1. Mg4Mo6O15 (010) surface (Fmm2): DFT (r2SCAN) surface ionization potential (IP) 6.31 eV
2. ZnSnWO6 (P-31c): DFT (r2SCAN) high-frequency relative permittivity 5.18, ionic part of the relative permittivity 24.2, refraction index 2.28, refractive index anisotropy (Δn) 0.093, optical reflectivity at photon energies below E_g 0.152, electronic polarizability 14.0 Å³ per formula unit
3. weberite-type La3TaO7 (Cmcm), electrons: HSE06 + spin-orbit coupling peak relaxation-time-normalized power factor at 300 K 17 ×10¹⁰ W/(m K² s), peak relaxation-time-normalized power factor at 600 K 26 ×10¹⁰ W/(m K² s), peak relaxation-time-normalized power factor at 900 K 32 ×10¹⁰ W/(m K² s)
4. Cu4CoBr6F (Cm): r2SCAN+U copper 3d density of states at the Fermi energy per eV per copper atom 1.38, cobalt 3d density of states at the Fermi energy per eV per cobalt atom 0.068, bromine 4p density of states at the Fermi energy per eV per bromine atom 0.41, fluorine 2p density of states at the Fermi energy per eV per fluorine atom 0.17
5. Rb6MnInO6 (P21): r2SCAN+U shear modulus 14 GPa, E-modulus 38 GPa
6. La2UTc2 (C2/c), (101) surface: r2SCAN+rVV10 surface energy 1.18 J/m²
7. Nb4N4SO3 (P1): DFT (PBEsol) formation energy -1.55 eV/atom
8. La2CdO4 (Cmce): DFT (PBEsol) electron effective mass m* 0.44 mₑ
9. Sr2Si (P63/mmc): DFT (r2SCAN) ω_p 0.79 eV, root mean square (RMS) electron velocity on the Fermi surface 4.13 ×10⁵ m/s, ρ·λ 344 ×10⁻¹⁶ Ω m², plasma frequency along the direction where it is lowest 0.74 eV, max. plasma freq. 0.90 eV, resistivity–mean free path product along the best axis 289 ×10⁻¹⁶ Ω m²
10. La2CuZn3Ga4 (P-4m2): DFT (r2SCAN) Re ε_r at 633 nm wavelength -1.6, Im(ε) at 633 nm 22
11. triclinic tungstic oxide, at 600 K: DFT (r2SCAN) upper cut-off frequency enclosing 50% of the integrated spectral thermal conductivity κ(ω) for 100 nm grains 88 1/cm, upper cut-off frequency enclosing 90% of the integrated spectral thermal conductivity κ(ω) for 100 nm grains 385 1/cm
12. Y4ScIn (P21/m): DFT (r2SCAN) yttrium 4d density of states at the Fermi energy per eV per yttrium atom 0.79, scandium 3d density of states at the Fermi energy per eV per scandium atom 0.93, indium 5s density of states at the Fermi energy per eV per indium atom 0.019, indium 5p density of states at the Fermi energy per eV per indium atom 0.31
13. Rb2V3O8 (P4bm): r2SCAN+U occupation n_4p per Rb atom 6.0, band center ε_4p − E_VBM of occupied Rb states -10.11 eV, occupation n_3d per V atom 3.0, band center ε_3d − E_VBM of occupied V states -4.56 eV, occupation n_2p per O atom 4.8, band center ε_2p − E_VBM of occupied O states -3.85 eV
14. Sr2Cu4SbAs3 (P-4m2), 121Sb Mössbauer spectrum: DFT (r2SCAN) isomer shift (IS) at the Sb site relative to InSb -0.82 mm/s, Sb Mössbauer quadrupole coupling constant e²qQ 12.69 mm/s, electric field gradient V_zz at Sb -28.9 ×10²¹ V/m², electric field gradient asymmetry η at the antimony nucleus 0.00
15. wurtz-stannite AgCd2GaS4: DFT (r2SCAN) P_s 56.3 μC cm⁻², barrier height for polarisation switching, upper bound 145 meV/atom, upper bound on the polar well depth 145 meV/atom, ideal polarisation reversal field (upper limit) 33.2 MV/cm, E_nonpolar − E_polar 145 meV/atom
16. FeB-type hafnium monosilicide, neutral silicon self-interstitial, 32-atom cell: AM05 density of electronic states g(E) within roughly 0.4 eV on either side of the Fermi level 0.344 states/eV per atom
17. LaGaTe2 (P21/m): the study of doping limits (r2SCAN, against HSE06's band edges) depth of the n-type pinning level below the bottom of the conduction band 0.57 eV, p-type pinning energy relative to the VBM 0.20 eV
18. chalcopyrite CuAlS2 (I-42d), +4.5% shear strain between [100] and [001]: PET-MAD-S 1.6+D3(BJ) (machine-learned potential) energy difference ΔE with respect to the unstrained lattice 5.011 meV/atom, shear stress 2.053 GPa
19. β-bismuth orthotantalate, substitutional potassium on the bismuth site (site 2 of 2), 1 in 4: r2SCAN+rVV10 substitution energy 1.72 eV
20. Ba3(BO3)P (P63/mmc), P vacancy: r2SCAN with HSE06 band edges (remark: further charges may be stable) zero-phonon line for electron capture in charge state +2 1.38 eV, d_FC (electron capture, initial charge state +2) 0.46 eV, mean phonon energy ħω for electron capture at q = +2 32 meV, lower limit of the Huang-Rhys parameter for electron capture at q = +2 14.3, classical electron capture barrier for charge state +2 0.46 eV, emission peak energy for radiative electron capture in charge state +2 0.92 eV
21. beta-PtO2 (Pnnm), S on O's site: hybrid DFT (HSE06) E(0/+1) - E_VBM 0.35 eV, E_CBM - E(0/+1) 1.69 eV
22. MgGe(PO4)2 (C2/m): DFT (r2SCAN) elastic modulus c46 10.3 GPa
23. Al5O3N3 (Pmm2): DFT (r2SCAN) high-frequency relative permittivity 3.36, ionic part of the relative permittivity 3.34, refraction index 1.83, refractive index anisotropy (Δn) 0.058, optical reflectivity at photon energies below E_g 0.086, electronic polarizability 13.0 Å³ per formula unit
24. Dy2O3 (Ia-3), Sb on Dy's site, site 8a at 0 0 0, in the growth that favours it most: r2SCAN with HSE06 band edges formation energy at the VBM for charge state +2 -4.83 eV, formation energy at the VBM for charge state -1 6.13 eV, formation energy at the VBM for charge state -2 10.49 eV
25. Li2(BH4)(NH2) (R-3): DFT (r2SCAN) highest polar LO phonon frequency 3490 1/cm
26. KNbS2 (P63/mmc), substitutional bromine on the sulfur site, in the growth that favours it most: r2SCAN with HSE06 band edges formation energy (E_F = E_g/2) 3.07 eV
27. Sr2CaSb2 (Cmc21): DFT (r2SCAN) hole effective mass m_h* harmonically averaged over directions 0.658 mₑ
28. Cu2HgSnS4 (I-42m), substitutional tellurium on the tin site, 1 in 5: hybrid DFT (HSE06) calculated width of the largest electronic gap close to E_F 0.956 eV, calculated energy of the lowest unoccupied state relative to the highest occupied state 0.956 eV [measured: undoped Cu2HgSnS4 (I-42m): band gap = 0.9 eV (powder, diffuse reflectance)]
29. hexagonal lanthanum(III) oxide (P-3m1), substitutional cobalt on the lanthanum site: r2SCAN with HSE06 band edges zero-phonon line for electron capture in charge state 0 2.86 eV, d_FC (electron capture, initial charge state 0) 1.05 eV, mean phonon energy ħω for electron capture at q = 0 64 meV, lower limit of the Huang-Rhys parameter for electron capture at q = 0 16.4, classical electron capture barrier for charge state 0 0.78 eV, emission peak energy for radiative electron capture in charge state 0 1.81 eV
30. Cr2Pt6B (Fm-3m): DFT (r2SCAN) incompressibility 221 GPa
31. BaAg2Al4 (Cmmm): DFT (r2SCAN) elastic modulus c11 86.3 GPa, elastic modulus c12 50.5 GPa, elastic modulus c13 42.9 GPa, elastic modulus c22 76.4 GPa, elastic modulus c23 63.2 GPa, elastic modulus c33 67.8 GPa
32. BiInS3 (P21/m): r2SCAN+rVV10 and r2SCAN wavenumber ν̃ of the most intense IR line 124 1/cm, band strength A of the most intense IR absorption 1033 km/mol, IR intensity summed over all modes 3359 km/mol, highest polar LO phonon frequency 307 1/cm